1. InAlO3 in R3m, +1.2% biaxial strain in the (0001) plane: PBEsol on HSE06 bands + spin-orbit coupling mean mobility of electrons over crystal directions at room temperature 305.5 cm2/V·s, average electron mobility in the strained plane at room temperature 324.2 cm2/V·s, mobility of electrons along the normal to the strained plane at room temperature 268.0 cm2/V·s
2. ordered Mg0.5Zn0.5O in R-3m: PBEsol on HSE06 bands + spin-orbit coupling mean mobility of electrons over crystal directions at room temperature 230.8 cm2/V·s, electron mobility in the ab plane at room temperature 220.4 cm2/V·s, electron mobility along the c axis at room temperature 251.8 cm2/V·s
3. BaAlGeH in P3m1, +1.6% uniaxial strain along [0001]: PBEsol on HSE06 bands + spin-orbit coupling mean mobility of electrons over crystal directions at room temperature 119.0 cm2/V·s, longitudinal electron mobility (parallel to stress, 300 K) 42.61 cm2/V·s, mean transverse electron mobility (⊥ to the loading axis, 300 K) 157.3 cm2/V·s, hole mobility μh at room temperature (averaged over directions) 160.6 cm2/V·s, hole mobility along the stress direction at room temperature 74.18 cm2/V·s, μp (⊥ stress, avg., 300 K) 203.7 cm2/V·s
4. zincblende ZnSe, -1% biaxial strain in the (111) plane: PBEsol on HSE06 bands + spin-orbit coupling mean mobility of electrons over crystal directions at room temperature 809.7 cm2/V·s, average electron mobility in the strained plane at room temperature 799.7 cm2/V·s, mobility of electrons along the normal to the strained plane at room temperature 829.6 cm2/V·s, hole mobility μh at room temperature (averaged over directions) 98.49 cm2/V·s, ⟨μh⟩ in the strained plane (300 K) 122.0 cm2/V·s, μh (300 K, perpendicular to the strained plane) 51.48 cm2/V·s [experimental value: unstrained ZnSe (F-43m): electron mobility = 600 cm²/(V s) (295 K), hole mobility = 28 cm²/(V s) (298 K)]
5. delafossite AgInO2, +0.5% biaxial strain in the (0001) plane: PBEsol on HSE06 bands + spin-orbit coupling mean mobility of electrons over crystal directions at room temperature 330.5 cm2/V·s, average electron mobility in the strained plane at room temperature 297.2 cm2/V·s, mobility of electrons along the normal to the strained plane at room temperature 397.2 cm2/V·s, hole mobility μh at room temperature (averaged over directions) 15.16 cm2/V·s, ⟨μh⟩ in the strained plane (300 K) 16.63 cm2/V·s, μh (300 K, perpendicular to the strained plane) 12.21 cm2/V·s [experimental value: AgInO2 (delafossite, R-3m): electron mobility = 1.4 cm²/(V s) (film, 3.3e+20 carriers per cm³, 298 K, Hall mobility, n-type, Sn doped)]
6. B1 SrS, +1.5% biaxial strain in the (001) plane: PBEsol on HSE06 bands + spin-orbit coupling mean mobility of electrons over crystal directions at room temperature 49.47 cm2/V·s, average electron mobility in the strained plane at room temperature 51.76 cm2/V·s, mobility of electrons along the normal to the strained plane at room temperature 44.91 cm2/V·s
7. ZnGeN2 in R-3m, +1% biaxial strain in the (0001) plane: PBEsol on HSE06 bands + spin-orbit coupling (remark: doubtful) mean mobility of electrons over crystal directions at room temperature 193.3 cm2/V·s, average electron mobility in the strained plane at room temperature 209.5 cm2/V·s, mobility of electrons along the normal to the strained plane at room temperature 161.0 cm2/V·s, hole mobility μh at room temperature (averaged over directions) 61.89 cm2/V·s, ⟨μh⟩ in the strained plane (300 K) 50.30 cm2/V·s, μh (300 K, perpendicular to the strained plane) 85.08 cm2/V·s [experimental value: ZnGeN2 (phase not stated): electron mobility = 17 cm²/(V s) (highest obtained, unintentionally n-type, defective film on sapphire)]
8. GaAl2BN4 in I-42m, -0.8% biaxial strain in the (100) plane: PBEsol on HSE06 bands + spin-orbit coupling mean mobility of electrons over crystal directions at room temperature 623.1 cm2/V·s, average electron mobility in the strained plane at room temperature 565.1 cm2/V·s, mobility of electrons along the normal to the strained plane at room temperature 739.1 cm2/V·s, hole mobility μh at room temperature (averaged over directions) 60.14 cm2/V·s, ⟨μh⟩ in the strained plane (300 K) 63.93 cm2/V·s, μh (300 K, perpendicular to the strained plane) 52.55 cm2/V·s
9. zincblende CdSe, -1.6% uniaxial strain along [001]: PBEsol on HSE06 bands + spin-orbit coupling mean mobility of electrons over crystal directions at room temperature 756.2 cm2/V·s, longitudinal electron mobility (parallel to stress, 300 K) 755.0 cm2/V·s, mean transverse electron mobility (⊥ to the loading axis, 300 K) 756.8 cm2/V·s, hole mobility μh at room temperature (averaged over directions) 55.20 cm2/V·s, hole mobility along the stress direction at room temperature 65.82 cm2/V·s, μp (⊥ stress, avg., 300 K) 49.90 cm2/V·s [experimental value: unstrained CdSe (zincblende, F-43m): hole mobility = 10 cm²/(V s) (intrinsic); unstrained CdSe (β, F-43m): electron mobility = 500 cm²/(V s) (single crystal, 300 K, largest measured, nearly pure)]
10. wurtzite SiC, -1% biaxial strain in the (10-10) plane: PBEsol on HSE06 bands + spin-orbit coupling mean mobility of electrons over crystal directions at room temperature 1585 cm2/V·s, average electron mobility in the strained plane at room temperature 1704 cm2/V·s, mobility of electrons along the normal to the strained plane at room temperature 1347 cm2/V·s, hole mobility μh at room temperature (averaged over directions) 246.9 cm2/V·s, ⟨μh⟩ in the strained plane (300 K) 319.8 cm2/V·s, μh (300 K, perpendicular to the strained plane) 101.0 cm2/V·s [experimental value: unstrained SiC (4H, P63mc): electron mobility = 1000 cm²/(V s); unstrained SiC (phase not stated): hole mobility = 40 cm²/(V s) (300 K, drift mobility, purest material)]
11. antifluorite Na2S in Fm-3m, at 6 GPa: PBEsol on HSE06 bands + spin-orbit coupling mean mobility of electrons over crystal directions at room temperature 133.7 cm2/V·s
12. ordered Ga0.5Al0.5N in P3m1, -1.2% biaxial strain in the (0001) plane: PBEsol on HSE06 bands + spin-orbit coupling mean mobility of electrons over crystal directions at room temperature 1011 cm2/V·s, average electron mobility in the strained plane at room temperature 1042 cm2/V·s, mobility of electrons along the normal to the strained plane at room temperature 947.5 cm2/V·s, hole mobility μh at room temperature (averaged over directions) 44.23 cm2/V·s, ⟨μh⟩ in the strained plane (300 K) 56.41 cm2/V·s, μh (300 K, perpendicular to the strained plane) 19.87 cm2/V·s [experimental value: Ga0.5Al0.5N (alloy, P63mc): electron mobility = 33.6 cm²/(V s) (film, doped, 1.4e+18 carriers per cm³, 295 K, Hall mobility, van der Pauw Hall effect); Ga0.5Al0.5N (alloy, wurtzite, P63mc): hole mobility = 2.7 cm²/(V s) (film, 2.2e+17 carriers per cm³, p-type, Mg-doped, on AlN/sapphire template)]